Calculations on rocksalt sodium chloride (NaCl) with GGA-PBEsol yield an isotropically averaged linear thermal expansion coefficient (TEC) at 300 K of 37.95 ppm/°C, a heat-capacity-weighted average of the mode Grüneisen parameters at 300 K of 1.644, a Cp (300 K) of 50.50 J/(mol K) and a S at 298.15 K of 71.86 J/(mol K). As measured, NaCl (Fm-3m) has a linear thermal expansion coefficient of 40 10⁻⁶/K (halite, 273 to 373 K), a Grüneisen parameter of 1.62 (adiabatic decompression), a heat capacity of 49.8 J/(mol K) (cubic, single crystal) and a standard entropy of 72.11 J/(mol K) (298.15 K).
With GGA-PBEsol, we obtain for fcc hafnium (Hf) an isotropically averaged linear thermal expansion coefficient (TEC) at 300 K of 7.552 ppm/°C, a heat-capacity-weighted average of the mode Grüneisen parameters at 300 K of 1.252, a Cp (300 K) of 25.77 J/(mol K) and a S at 298.15 K of 48.37 J/(mol K). In experiments on Hf (P63/mmc), the Grüneisen parameter is 0.98 and the heat capacity is 25.7 J/(mol K) (298.15 K, evaluated compilation). In experiments on Hf (hcp, P63/mmc), the standard entropy is 43.56 J/(mol K) (298.15 K). In experiments on Hf (phase not stated), the linear thermal expansion coefficient is 5.9 10⁻⁶/K (polycrystal, 273 to 1273 K, iodide crystal bar).
With GGA-PBEsol, we obtain for face-centered cubic aluminum (Al) an isotropically averaged linear thermal expansion coefficient (TEC) at 300 K of 19.02 ppm/°C, a heat-capacity-weighted average of the mode Grüneisen parameters at 300 K of 2.008, a Cp (300 K) of 23.77 J/(mol K) and a S at 298.15 K of 26.74 J/(mol K). As measured, Al (Fm-3m) has a linear thermal expansion coefficient of 23.9 10⁻⁶/K (face-centered cubic), a Grüneisen parameter of 2.1 (close-packed), a heat capacity of 24.4 J/(mol K) (near room temperature) and a standard entropy of 28.3 J/(mol K) (298.15 K, evaluated compilation).
Calculations on B2 OsTi (space group Pm-3m) with GGA-PBEsol yield an isotropically averaged linear thermal expansion coefficient (TEC) at 300 K of 5.599 ppm/°C, a heat-capacity-weighted average of the mode Grüneisen parameters at 300 K of 1.720, a Cp (300 K) of 46.00 J/(mol K) and a S at 298.15 K of 54.96 J/(mol K).
Calculations on magnesium antimonide (Mg3Sb2) (space group C2/m) with PET-OMAD-S (machine-learned potential) yield an isotropically averaged linear thermal expansion coefficient (TEC) at 300 K of 16.76 ppm/°C, a heat-capacity-weighted average of the mode Grüneisen parameters at 300 K of 1.468, a Cp (300 K) of 121.00 J/(mol K) and a S at 298.15 K of 188.65 J/(mol K). Experiment gives Mg3Sb2 (P-3m1) a linear thermal expansion coefficient of 22.3 10⁻⁶/K (polycrystal, 300 to 773 K, dilatometry) and a heat capacity of 120 J/(mol K) (290 to 373 K, mean over 17-100 C). Experiment gives Mg3Sb2 (hexagonal, P-3m1) a standard entropy of 136.6 J/(mol K) (298 K).
Calculations on face-centered cubic silver (Ag) (under 9 GPa) with PET-OMAD-S (machine-learned potential) yield an isotropically averaged linear thermal expansion coefficient (TEC) at 300 K of 13.65 ppm/°C, a heat-capacity-weighted average of the mode Grüneisen parameters at 300 K of 2.529, a Cp (300 K) of 24.73 J/(mol K) and a S at 298.15 K of 37.06 J/(mol K). Experimentally, Ag (Fm-3m) at ambient pressure has a linear thermal expansion coefficient of 19.3 10⁻⁶/K (273 to 373 K) and a heat capacity of 25.5 J/(mol K) (293 K). Experimentally, Ag (fcc, Fm-3m) at ambient pressure has a Grüneisen parameter of 2.4 (298 K, from expansion, compressibility and heat capacity). Experimentally, Ag (native silver, Fm-3m) at ambient pressure has a standard entropy of 42.55 J/(mol K) (298 K).
Calculations on niobium (Nb) (space group Im-3m) with GGA-PBE yield an isotropically averaged linear thermal expansion coefficient (TEC) at 300 K of 7.495 ppm/°C, a heat-capacity-weighted average of the mode Grüneisen parameters at 300 K of 1.685, a Cp (300 K) of 25.20 J/(mol K) and a S at 298.15 K of 36.30 J/(mol K). Experimentally, Nb (Im-3m) has a linear thermal expansion coefficient of 7.2 10⁻⁶/K (bcc, 273 to 373 K), a Grüneisen parameter of 1.6 (298 K), a heat capacity of 25.1 J/(mol K) (bcc) and a standard entropy of 36.4 J/(mol K) (bcc, 298.15 K).
Calculations on zincblende beryllium telluride (BeTe) with PET-OMAD-S (machine-learned potential) yield an isotropically averaged linear thermal expansion coefficient (TEC) at 300 K of 7.022 ppm/°C, a heat-capacity-weighted average of the mode Grüneisen parameters at 300 K of 0.798, a Cp (300 K) of 41.28 J/(mol K) and a S at 298.15 K of 53.12 J/(mol K). Measurements on it find a linear thermal expansion coefficient of 7.66 10⁻⁶/K (300 K, handbook value).
With PET-OMAD-S (machine-learned potential), we obtain for CsCl-type AgY an isotropically averaged linear thermal expansion coefficient (TEC) at 300 K of 16.43 ppm/°C, a heat-capacity-weighted average of the mode Grüneisen parameters at 300 K of 1.889, a Cp (300 K) of 50.24 J/(mol K) and a S at 298.15 K of 91.60 J/(mol K).
With PET-OMAD-S (machine-learned potential), we obtain for rock-salt ScAs (space group Fm-3m) an isotropically averaged linear thermal expansion coefficient (TEC) at 300 K of 11.70 ppm/°C, a heat-capacity-weighted average of the mode Grüneisen parameters at 300 K of 1.603, a Cp (300 K) of 47.26 J/(mol K) and a S at 298.15 K of 59.44 J/(mol K).
With GGA-PBE, we obtain for rock-salt NbC (space group Fm-3m) an isotropically averaged linear thermal expansion coefficient (TEC) at 300 K of 6.325 ppm/°C, a heat-capacity-weighted average of the mode Grüneisen parameters at 300 K of 2.053, a Cp (300 K) of 38.28 J/(mol K) and a S at 298.15 K of 36.76 J/(mol K). In experiments on it, the linear thermal expansion coefficient is 6.7 10⁻⁶/K (fcc), the heat capacity is 36.8 J/(mol K) (298 K) and the standard entropy is 34.98 J/(mol K) (single crystal, 298 K).
Calculations on zincblende aluminum antimonide (AlSb) with GGA-PBE yield an isotropically averaged linear thermal expansion coefficient (TEC) at 300 K of 5.250 ppm/°C, a heat-capacity-weighted average of the mode Grüneisen parameters at 300 K of 0.616, a Cp (300 K) of 45.92 J/(mol K) and a S at 298.15 K of 66.74 J/(mol K). Experiment gives it a linear thermal expansion coefficient of 3.7 10⁻⁶/K (zincblende, 300 K), a Grüneisen parameter of 0.6 (high-temperature value, thermal expansion), a heat capacity of 48.4 J/(mol K) (273 K) and a standard entropy of 63 J/(mol K) (zincblende, 298 K).